Simulation summary

At the r²SCAN+rVV10 level, Cu2CdSnTe3S in Cm shows a max. principal κ_L (300 K, BTE, r2SCAN) of 4.41 W/(m K).

At the r²SCAN+rVV10 level, CuInMg2Se4 in I-42m (temperature: 300) shows a max. principal κ_L (300 K, BTE, r2SCAN) of 7.01 W/(m K), a κ_L (avg., isotopically pure, 300 K, r2SCAN-BTE) of 6.70 W/(m K), a 4ph scattering rate Γ_4ph normalised by the total rate for heat-carrying modes at 300 K (BTE with r2SCAN force constants) of 21.3 %, a phonon MFP at 50% of cumulative κ_L at 300 K from the Boltzmann transport equation with r2SCAN of 93.4 nm, a κ_lat along the a axis at 300 K from the phonon Boltzmann equation in r2SCAN of 7.01 W/(m K) and a lattice contribution to the thermal conductivity along b at 300 K (Boltzmann transport, r2SCAN meta-GGA) of 7.01 W/(m K).

According to r2SCAN meta-GGA, tricalcium uranate in R-3 has a max. principal κ_L (300 K, BTE, r2SCAN) of 6.32 W/(m K).

In experiments on MoS2 (P63/mmc), the thermal conductivity is 105 W/(m K) (in the basal plane, 295 K, beam-offset time-domain thermoreflectance). At the r²SCAN+D4 level, 3R-MoS2 in R3m (temperature: 300) shows a max. principal κ_L (300 K, BTE, r2SCAN) of 101.48 W/(m K), a κ_L (avg., isotopically pure, 300 K, r2SCAN-BTE) of 80.82 W/(m K), a 4ph scattering rate Γ_4ph normalised by the total rate for heat-carrying modes at 300 K (BTE with r2SCAN force constants) of 2.1 %, a phonon MFP at 50% of cumulative κ_L at 300 K from the Boltzmann transport equation with r2SCAN of 148.4 nm, a κ_lat along the a axis at 300 K from the phonon Boltzmann equation in r2SCAN of 101.48 W/(m K) and a lattice contribution to the thermal conductivity along b at 300 K (Boltzmann transport, r2SCAN meta-GGA) of 101.48 W/(m K).